{"compound": "O5 Ta2", "space_group": "C2", "method": "G0W0 from HSE06", "smallest direct quasiparticle gap from G0W0 on top of HSE06 [eV]": 4.86, "G0W0 offset of the lowest direct gap above the band gap (HSE06 starting point) [eV]": 0.50, "experiment": "O5 Ta2 (Amm2): band gap = 4.0 eV (powder, diffuse reflectance)"}